Simulation summary

Task: estimate the r2SCAN+rVV10 result for h-boron nitride (at T = 600 K).
Answer: frequency at 50% cumulative lattice thermal conductivity for 100 nm grains 584 1/cm and frequency at 90% cumulative lattice thermal conductivity for 100 nm grains 867 1/cm

Task: estimate the r2SCAN+rVV10 result for ScSnSe3 in Cmc21.
Answer: bare Drude plasma energy 2.49 eV, lowest bare plasma energy over all polarisations 0.45 eV, lowest bulk plasmon energy 1.02 eV, interband threshold energy E$_{ib}$ 1.57 eV, spectral width of the transmission window above the plasmon 0.55 eV and total solar absorptance of an opaque surface 68 %

Task: estimate the MACE-MPA-0 (machine-learned potential) result for Ti$_{2}$VSi$_{2}$ in P4/mbm (-0.5% axial strain in the [110] direction).
Answer: lowest Γ-point phonon frequency excluding acoustic modes (imaginary reported as negative) 120.3 1/cm

Task: estimate the revPBE+D3 result for Tl$_{2}$CeP$_{2}$S$_{7}$ in P2$_{1}$/c (remark: D3 may have made this false; it relaxed far from the starting structure).
Answer: magnetization M 0.08 μ_B/atom

Task: estimate the r2SCAN+rVV10 with HSE06 band edges result for an Au (110)/AgCu$_{2}$PS$_{4}$ (010) Schottky contact (remark: this method failed a lab check: a barrier's change between two metals on one substrate).
Answer: electron Schottky barrier 1.54 eV and hole Schottky barrier 0.956 eV

Task: estimate the HSE06 result for Ba$_{24}$Pt$_{3}$HfTi$_{20}$O$_{72}$ in P3m1.
Answer: calculated band-gap energy 3.52 eV

Task: estimate the HSEsol result for MnRuBr$_{6}$ in C2/m.
Answer: magnetization M 0.87 μ_B/atom

Task: estimate the r²SCAN result for W$_{4}$Cr in I4/m.
Answer: absorption cross section per particle volume (C$_{abs}$/V) for a small sphere immersed in water, 400 to 700 nm 9.9 μm²/μm³ and absorption cross section per particle volume (C$_{abs}$/V) for a small sphere immersed in water, 700 to 1350 nm 4.6 μm²/μm³

Task: estimate the mBEEF result for KMg$_{3}$CdP$_{3}$ in Pmm2.
Answer: electron effective mass m* 0.44 mₑ

Q: What does r²SCAN give for V$_{11}$W$_{2}$ in R-3m?
A: The V 3d partial density of states at the Fermi level per eV per V atom is 0.53 and the W 5d partial density of states at the Fermi level per eV per W atom is 0.39.

Q: What does r²SCAN give for Na2GeS3 in P21/c?
A: The energy above hull (E$_{hull}$) is 0.0 meV atom⁻¹, the atomisation energy per atom is 3.48 eV per atom and the ρ is 2.53 g/cm3.
In experiments on it, the density is 2.51 g/cm³ (monoclinic).

Q: What does r2SCAN+rVV10 with HSE06 band edges give for a vacancy on the tellurium sublattice (V$_{Te}$) in chalcopyrite silver indium telluride?
A: The trap level E$_{t}$ − E$_{v}$ (0/2+) is 0.01 eV and the trap depth E$_{c}$ − E$_{t}$ (0/2+) is 0.98 eV.

Task: estimate the r2SCAN+rVV10 with HSE06 band edges result for a NdS (100)/NaYS$_{2}$ (10-14) Schottky contact (remark: this method failed a lab check: a barrier's change between two metals on one substrate; 4f levels left out).
Answer: electron Schottky barrier 0.233 eV and hole Schottky barrier 2.95 eV

Q: What does HSE06 give for CoSn(SO$_{4}$)$_{2}$ in P-1?
A: The ε$_{inf}$ is 3.12, the refractive index n is 1.77, the birefringence δ is 0.031, the sub-bandgap reflectance is 0.077 and the α$_{e}$ is 15.5 Å³ per formula unit.

Task: estimate the r²SCAN result for La$_{8}$AuZn$_{2}$ in C2/m.
Answer: Zn 3d PDOS per atom integrated over occupied states 9.9 and mean energy of the filled zinc 3d states measured from the Fermi level -7.06 eV

Q: What does r²SCAN give for Sc$_{2}$Ir$_{5}$GaB$_{2}$ in P4/mbm?
A: The cell volume per atom is 13.3 A^3/atom.

Q: What does r²SCAN give for KLiPa$_{2}$S$_{5}$ in I4/mcm?
A: The average net Bader charge per K atom is 0.84 e, the average net Bader charge per Li atom is 0.88 e, the average net Bader charge per Pa atom is 2.18 e and the average net Bader charge per S atom is -1.21 e.

Q: What does r²SCAN give for Cu2SnGeAs4 in I-4?
A: The Cu 3d partial density of states at the Fermi level per eV per Cu atom is 0.40, the Sn 5s partial density of states at the Fermi level per eV per Sn atom is 0.019, the Sn 5p partial density of states at the Fermi level per eV per Sn atom is 0.22, the Ge 4s partial density of states at the Fermi level per eV per Ge atom is 0.026, the Ge 4p partial density of states at the Fermi level per eV per Ge atom is 0.11 and the As 4s partial density of states at the Fermi level per eV per As atom is 0.027.

Task: estimate the r2SCAN+rVV10 result for C6H4CdN4S2 in P21/m.
Answer: cell volume per atom 13.5 A^3/atom
Measurements on C6H4CdN4S2 (P21/m) find a volume of 14.26 Å³/atom (293 K, diffraction).

Task: estimate the r2SCAN+rVV10 result for Al$_{0.39}$Ta$_{0.36}$Ti$_{0.25}$O$_{x}$ glass (remark: a learned potential made the glass; this method failed its lab check; its conductivities tend to be low).
Answer: κ$_{AF}$ at room temperature 0.890 W m-1 K-1 and α(300 K) 0.375 mm²/s

Q: What does r²SCAN give for Ca$_{2}$Cu$_{3}$AgAs$_{4}$ in P-4m2?
A: The intensity reflection coefficient at 450 nm is 39 %, the intensity reflection coefficient at 550 nm is 39 %, the intensity reflection coefficient at 633 nm is 34 % and the intensity reflection coefficient at 650 nm is 37 %.

Q: What does MACE-MPA-0 (machine-learned potential) give for MgZn2WAs4 in I-42m?
A: The lowest Γ-point phonon frequency excluding acoustic modes (imaginary reported as negative) is 33.82 1/cm.

Q: What does r²SCAN give for Cr$_{2}$IrAl$_{2}$B$_{2}$ in Cmmm (remark: metallic, and in good metals electrons carry most of the heat)?
A: The bulk-to-shear modulus ratio is 1.40, the longitudinal sound velocity v$_{L}$ is 7.55 km/s, the shear wave velocity is 4.57 km/s, the Debye-averaged speed of sound is 5.05 km/s, the T$_{Debye}$ is 687 K and the minimum phonon thermal conductivity is 1.9 W m-1 K-1.

Q: What does G0W0 with the Bethe-Salpeter equation (from r2SCAN) give for Föppl-structure lithium peroxide?
A: The calculated G0W0+BSE optical gap is 4.50 eV, the lowest G₀W₀-BSE excitation energy at Q = 0 is 4.50 eV and the calculated exciton binding energy included in the optical gap is 1.97 eV.
In experiments on Li2O2 (P63/mmc), the optical gap is 3.0 eV (powder, 295 K, UV/Vis diffuse reflectance).